The first ionization energy of holmium is 6.02 eV. The first ionization energy of erbium is 6.11 eV. In the gas phase, thulium has a first ionization energy of 6.18 eV as a free atom. The first ionization energy of ytterbium is 6.25 eV.